Computed values

orthorhombic CsMn₂V₂O₇Cl (Pma2) | r2SCAN+U | modulus of the vanadium nuclear quadrupole coupling e²Qq/h 3.14 MHz | highest ν_NQR(V) 0.662 MHz | Vzz at the Cl nucleus -6.82 ×10²¹ V/m² | asymmetry parameter of the electric field gradient at Cl 0.74 | modulus of the chlorine nuclear quadrupole coupling e²Qq/h 13.5 MHz | highest ν_NQR(Cl) 7.32 MHz
BaSr2O3 (Immm), (103) surface, ending in BaSr2O3 over BaSr2O3 | DFT (r2SCAN) | outward shift δz of outer O atoms with respect to mid-slab -0.11 angstrom | outward shift δz of outer Sr atoms with respect to mid-slab -0.10 angstrom | outward shift δz of outer Ba atoms with respect to mid-slab 0.13 angstrom
L12 YAl₃ | DFT (LDA) | magnetic moment per atom 0.0 μB per atom
AgFeOSe (P4/nmm) | DFT (r2SCAN) (remark: elastically unstable) | elastic modulus c11 157 GPa | elastic modulus c12 108 GPa | elastic modulus c13 48.5 GPa | elastic modulus c33 89.7 GPa | elastic modulus c44 -3.4 GPa | elastic modulus c66 63.5 GPa
Au(111) on a C-ended W₂C(110) (ζ-Fe2N type) substrate | r2SCAN+rVV10 | work of separation (WoS) 2.18 J/m² | work of adhesion (capped at twice the metal surface energy) 2.18 J/m² | wetting angle 39.0 degrees | separation between the metal and substrate slabs 2.15 angstrom
YAgAl2 (Cmcm) | DFT (r2SCAN) | Re(ε) at 633 nm 1.8 | imaginary part of the dielectric function at 633 nm 27
α-Sn (Fd-3m) | PET-OMAD, harmonic, on a structure that the potential relaxed and DFT didn't (remark: without LO-TO splitting) | top zone-centre optical mode 183 1/cm [measured: Sn (diamond cubic (alpha-Sn), Fd-3m): highest zone-centre phonon 198 cm⁻¹ (film, 300 K, Raman spectroscopy)]
monoclinic AlNbO4 (C2/m), interstitial H | DD-RSH-CAM | trap level Et − Ev (0/+) 4.78 eV | trap depth Ec − Et (0/+) 1.45 eV | trap level Et − Ev (-/0) 5.79 eV | trap depth Ec − Et (-/0) 0.44 eV
tetragonal InF (P4/nmm) | HSE06 with spin–orbit coupling | intrinsic Seebeck coefficient along the a axis at room temperature -12 μV K⁻¹ | intrinsic Seebeck coefficient along the a axis at 600 K -23 μV K⁻¹ | intrinsic Seebeck coefficient along the a axis at 900 K -33 μV K⁻¹ | c-axis Seebeck coefficient αc (undoped, T = 300 K) 5 μV K⁻¹ | c-axis Seebeck coefficient αc (undoped, T = 600 K) 10 μV K⁻¹ | c-axis Seebeck coefficient αc (undoped, T = 900 K) 14 μV K⁻¹
rhombohedral Rb₃LiNp₃S₈ (R3̄m) | hybrid DFT (HSE06) | calculated direct gap Eg^dir 2.31 eV
monoclinic Ag₂In₂SiS₆ (Cc) | DFT (r2SCAN) | magnetic moment per atom 0.0 μB per atom
rhombohedral CsPt₂Se₃ (R3̄m), electron transport | r2SCAN with spin–orbit coupling (remark: The undoped crystal's own electrons and holes change the coefficient by 10 μV/K or more up to 10¹⁸ per cm³ at 900 K, and the second set's often at heavier doping and lower temperature too. Those values hang on the gap, and on giving electrons and holes the same relaxation time. r2SCAN usually makes a gap too narrow. HSE06 gives these bands a gap of 1.59 eV) | Seebeck coefficient (1e+18 cm⁻³ doping, 900 K) -578 μV K⁻¹ | Seebeck coefficient (1e+19 cm⁻³ doping, 900 K) -446 μV K⁻¹ | Seebeck coefficient (1e+20 cm⁻³ doping, 900 K) -254 μV K⁻¹ | Seebeck coefficient (1e+21 cm⁻³ doping, 900 K) -85 μV K⁻¹
orthorhombic BiCrO₃ | r2SCAN+U | upper limit of the phonon spectrum 671 1/cm
monoclinic Ni₅B₂ (C2/c), P interstitial | DFT (r2SCAN) (remark: with one B atom pushed out of its site) | relaxation volume of one P interstitial 13.8 Å3
Pd5Si (Cmcm), neutral Pd vacancy (next to 10 Pd and 3 Si), 36-atom cell, Pd-rich | MACE-MPA-0 (machine-learned potential) | formation enthalpy 1.4 eV
tetragonal Hg₃CdS₄ (I4̄2m) | HSE06 with spin–orbit coupling | undoped conductivity σ divided by scattering time τ at 600 K 0.0019 ×10¹⁸ per Ω m s | undoped conductivity σ divided by scattering time τ at 900 K 0.048 ×10¹⁸ per Ω m s
CaAlGeF (P4/nmm), at 600 K | DFT (r2SCAN) | single-grain lattice thermal conductivity κl (a axis, 100 nm grain) 2.9 W m⁻¹ K⁻¹ | lattice thermal conductivity along the b axis within a single 100 nm grain 2.9 W m⁻¹ K⁻¹ | c-axis κph within one 100 nm crystallite 0.99 W m⁻¹ K⁻¹
rhombohedral Ag₂BiTeO₆ (R3̄) | DFT (r2SCAN) | 4d-projected electron count per Ag site in the occupied bands 9.8 | centroid of the occupied Ag 4d PDOS (EF = 0) -1.76 eV | 6s-projected electron count per Bi site in the occupied bands 1.6 | centroid of the occupied Bi 6s PDOS (EF = 0) -8.40 eV | 6p-projected electron count per Bi site in the occupied bands 1.2 | centroid of the occupied Bi 6p PDOS (EF = 0) -4.98 eV
CaCoTeO6 (C2) | r2SCAN with spin–orbit coupling | μ_orb of Co (spins ∥ [1 0 −0.70]) -0.006 Bohr magnetons | μ_orb of Co (spins ∥ [0.72 0 1]) 0.043 Bohr magnetons
tetragonal Ag₃In (I4/mmm) | DFT (r2SCAN) | average QTAIM charge of Ag -0.14 e | average QTAIM charge of In 0.43 e
TaNb3Mn8AlSn3 (Pm-3m) | DFT (r2SCAN) | calculated density 8.24 g cm⁻³ | energy relative to competing phases 21 meV/atom | cohesive energy per atom 4.29 eV/atom | density of states at the Fermi energy 0.48 per eV per atom
orthorhombic YPt₂Si (Pnma), (100) surface, 3.6 Å slab | BLYP | WF 3.5 eV
cubic PdGaAs (F4̄3m) | DFT (r2SCAN) | calculated density 7.70 g cm⁻³ | cohesive energy per atom 3.57 eV/atom | density of states at the Fermi energy 0.316 per eV per atom
trigonal BaCoV₂O₈ (P3̄) | r2SCAN+U | upper limit of the phonon spectrum 949 1/cm | DOS-weighted average phonon frequency ωav 394 1/cm | Debye temperature θD from the average phonon frequency 756 K | max. phononic bandgap width 147 1/cm | energy of zero-point lattice vibrations 73.3 meV/atom | specific heat at constant volume at 298 K 0.512 kJ/(kg K)
monoclinic Al₂S₃ (Cc) | r2SCAN+rVV10 | E_form -1.2 eV/atom [measured: Al2S3 (P61): formation enthalpy -724 kJ/mol (single crystal, 298 K)]
orthorhombic SrIr₂Ge₂ (Fmmm) | BLYP | cell volume per atom 21 A^3/atom
monoclinic Bi₁₀Mo₃O₂₄ (C2), neutral O vacancy | DFT (r2SCAN) | ΔM_tot per vacancy 0.00 Bohr magnetons
SrSn2Se4 (Fdd2) | vdW-DF3-opt2 (remark: it relaxed far from the starting structure) | E_form -0.8 eV/atom
chalcopyrite CdSiP₂, Ce substitutional on Cd | r2SCAN with HSE06 band edges | number of unpaired electrons (q = +1) 1 | number of unpaired electrons (q = 0) 2
trigonal TiMo₃Si₂C₆ (P3m1), under uniaxial strain of -1.5% in the [0001] direction | DFT (r2SCAN) | minimum optical phonon frequency ω_min at the Γ point (imaginary modes negative) 51.23 1/cm
A15 Mo₃Sn (Pm3̄n) | WC | cell volume per atom 16 A^3/atom
tetragonal PtMn (P4/mmm), Ru substitutional on Mn, substitution level 1/16 | DFT-PBEsol (remark: doubtful: the run may have ended in a false, metastable or unconverged electronic or spin state) | a-axis length 2.730 angstrom | c 3.728 angstrom